## 27R-SiC
r²SCAN results
Si 3p electron count per atom (filled states): 2.0
C 2p electron count per atom (filled states): 3.8
occupied C 2p band centre relative to the VBM: -3.68 eV

## tetragonal CaRh<sub>4</sub>P<sub>2</sub> (P4<sub>2</sub>/mnm)
r²SCAN results
Im ε<sub>inter</sub> at ħω = 0.5 eV: 58
Im ε<sub>inter</sub> at ħω = 0.75 eV: 41
Im ε<sub>inter</sub> at ħω = 1 eV: 34
Im ε<sub>inter</sub> at ħω = 1.25 eV: 29
Im ε<sub>inter</sub> at ħω = 1.5 eV: 31
Im ε<sub>inter</sub> at ħω = 2 eV: 30

## rhombohedral RbICl<sub>2</sub> (R-3m)
r²SCAN+rVV10 results
NN I–Cl separation: 2.55 Å
NN Rb–Cl separation: 3.52 Å

## cubic Sc<sub>2</sub>RhAl (Fm-3m)
r²SCAN results
density ρ: 5.07 g/cc
formation energy ΔE<sub>cp</sub> relative to the most competing phases: 85 meV/atom
cohesion energy: 4.98 eV/atom
total DOS at the Fermi energy: 0.51 per eV per atom

## monoclinic Bi<sub>3</sub>GaS<sub>3</sub>Te<sub>3</sub> (Pm)
MGGAC results
median energy of optical excitations: 3.628 eV

## cubic VRh<sub>3</sub> (Pm-3m), -0.75% strain applied along the [111] axis
OFR2 results
volume per atom: 13.3 Å^3/atom
measured: unstrained VRh3 (Pm-3m): volume 13.55 Å³/atom (diffraction)

## AuScS2 (R-3m)
r²SCAN results
phonon free energy F<sub>ph</sub>(50 K): 36 meV/atom
phonon free energy F<sub>ph</sub>(100 K): 31 meV/atom
phonon free energy F<sub>ph</sub>(200 K): 11 meV/atom
phonon free energy F<sub>ph</sub>(298 K): -19 meV/atom
phonon free energy F<sub>ph</sub>(600 K): -153 meV/atom
phonon free energy F<sub>ph</sub>(1000 K): -390 meV/atom

## monoclinic telluric acid (H<sub>6</sub>TeO<sub>6</sub>)
HSE06 results
calculated smallest valence-to-conduction band separation at the same k-point: 5.51 eV
calculated band gap including spin-orbit coupling: 5.52 eV
calculated smallest same-k valence-to-conduction gap with SOC: 5.52 eV

## tetragonal LaIrGe (I4<sub>1</sub>md)
r²SCAN results
modulus of elasticity in shear: 27.9 GPa
Young's modulus (Y): 77.4 GPa
Poisson's coefficient ν: 0.39
density ρ: 9.85 g/cc
bulk modulus B: 112 GPa
Ranganathan–Ostoja-Starzewski anisotropy index: 0.62

## monoclinic MnFe<sub>3</sub>Co (Cm)
PBEsol results
remark: doubtful
density ρ: 9.309 g/cc
nearest-neighbor distance averaged over all atoms: 2.406 Å
average distance from Co to its 12 nearest neighbors: 2.428 Å

## tetragonal LaYAg<sub>2</sub>Sb<sub>4</sub> (P4mm)
r²SCAN+rVV10 results
V<sub>zz</sub> at the Ag nucleus: 0.54 ×10²¹ V/m²
quadrupole asymmetry parameter for silver: 0.04

## strontianite (SrCO<sub>3</sub>) (Pnma), temp. 600 K
r²SCAN results
lattice heat conductivity: 1.8 W/(m·K)
monoisotopic lattice thermal conductivity: 1.8 W/(m·K)
lattice contribution to the thermal diffusivity: 0.68 mm²/s
C<sub>V</sub> per unit volume: 2.68 MJ/(m³ K)

## tetragonal MgGa<sub>2</sub>Sn<sub>2</sub> (P4/mbm)
r²SCAN results
mean Bader effective charge Q<sub>B</sub> of Mg: 1.48 e
mean Bader effective charge Q<sub>B</sub> of Ga: -0.55 e
mean Bader effective charge Q<sub>B</sub> of Sn: -0.19 e

## MnGe2SeTe2 (P3m1)
LDA results
remark: not the ground state
min. optical phonon freq. at Γ (imag. as negative): 53.66 cm^-1

## monoclinic Ba<sub>2</sub>CeNbO<sub>6</sub> (C2/m)
r²SCAN+U results
total magnetic moment per atom: 0.10 μ_B/atom

## Li2CdSn (Fm-3m)
r²SCAN results
TCR at 300 K: 0.35 % per K
specific electrical resistance at 77 K: 5.8 μΩ·cm
8 nm wire resistivity at 300 K along the best of three axes: 37 μΩ·cm
current-weighted carrier mean free path ℓ (300 K): 5.1 nm
Drude relaxation time at 300 K: 4.4 fs
electronic thermal conductivity LσT at 300 K (Wiedemann–Franz): 28 W/(m·K)